Computed values

B3LYP run on NdVO4 (neodymium orthovanadate) (I41/amd, tetragonal) (remark: 4f levels left out) finished: calculated energy band gap = 4.8 eV [expt.: optical gap 3.72 eV (zircon, single crystal, 298 K, direct, from Urbach-edge fit, optical absorption)]
HSE06 run on K2IrAgH6 (P-3m1, trigonal) finished: calculated energy band gap = 3.8 eV
r2SCAN run on NbNi3 (Pmmn, orthorhombic) finished: calculated energy band gap = 0.0 eV
HSE06 run on KAlP2S6 (Fdd2, orthorhombic) finished: calculated energy band gap = 3.5 eV
HSE06 run on PbO (lead monoxide) (P213, cubic), lattice fixed to that of SnO finished: calculated energy band gap = 3.1 eV [expt.: unstrained PbO (P4/nmm): band gap 1.94 eV (300 K, optical absorption)]
r2SCAN run on ScRuGe (P-62m, hexagonal) finished: calculated energy band gap = 0.0 eV
HSE06 run on KLa2Ga3Ge5As4O2 (P21/m) finished: calculated energy band gap = 0.7 eV
r2SCAN run on NaBa3Gd3Si6O20 (Ama2, orthorhombic) finished: calculated energy band gap = 5.2 eV
WC run on NiCu8In5 (Amm2, orthorhombic) finished: calculated energy band gap = 0.0 eV
HSE12s run on V5Al (Cmmm) finished: calculated energy band gap = 0.0 eV
HSE06 run on Sc2CS (P63/mmc, hexagonal), (11-20) surface, 3.4 Å thick film finished: calculated energy band gap = 2.2 eV
HSE06 run on delafossite AgScO2 finished: calculated energy band gap = 3.5 eV [expt.: optical gap 3.8 eV (powder, diffuse reflectance)]
GW (G₀W₀@r2SCAN) run on Tl2Hg2PdCl8 (C2/m, monoclinic) finished: calculated energy band gap = 3.7 eV
r2SCAN run on Ru3Ir2NiAl2 (P4/mmm, tetragonal), (110) surface, 3.9 Å thick film finished: calculated energy band gap = 0.0 eV
HSE06 run on Ba5NbN5 (Pbcm, orthorhombic) finished: calculated energy band gap = 1.9 eV
LDA+SOC run on Ge3Te4 (R-3m, rhombohedral) finished: calculated energy band gap = 0.0 eV
r2SCAN+rVV10 run on FrKI2 (R-3m, rhombohedral) finished: calculated energy band gap = 4.1 eV
r2SCAN+rVV10 run on CuGaTeS (Cc, monoclinic) finished: calculated energy band gap = 1.0 eV
r2SCAN run on CsLiY2O4 (Cmcm) finished: calculated energy band gap = 4.1 eV
HSE06 run on Cu2FeBr4 (I-42m) finished: calculated energy band gap = 2.7 eV
HSE06 run on PdSnS3 (C2/m, monoclinic) finished: calculated energy band gap = 2.0 eV
vdW-DF run on Sn3SiC6 (R3m) finished: calculated energy band gap = 0.0 eV
r2SCAN run on VWAsP (Pmn21, orthorhombic) finished: calculated energy band gap = 0.0 eV
CAM-B3LYP run on C4N6 (Cmce, orthorhombic), at a pressure of 2 GPa finished: calculated energy band gap = 6.2 eV
ωB97X run on RbLi3Al4H4 (Pm, monoclinic), lattice fixed to that of RbLi3Ga4H4 finished: calculated energy band gap = 4.0 eV
HSE06 run on lithiophorite (LiMn3Al2O6(OH)6) finished: calculated energy band gap = 2.5 eV
HSE06 run on Mg2HgS3 (Fdd2, orthorhombic) finished: calculated energy band gap = 2.8 eV
HSE06 run on TiIrRuCu (Pmmm, orthorhombic) finished: calculated energy band gap = 0.0 eV
HSE06 run on NbNi2Si3 (P-4m2, tetragonal) finished: calculated energy band gap = 0.0 eV
GW (G₀W₀@r2SCAN) run on ZnAl2O4 spinel (Fd-3m) finished: calculated energy band gap = 7.2 eV
HSE06 run on Mo5As2P3 (P-6m2, hexagonal), lattice fixed to that of Ta5As2P3 finished: calculated energy band gap = 0.0 eV
HSE06 run on AmZn3P3 (Cmcm, orthorhombic) finished: calculated energy band gap = 0.0 eV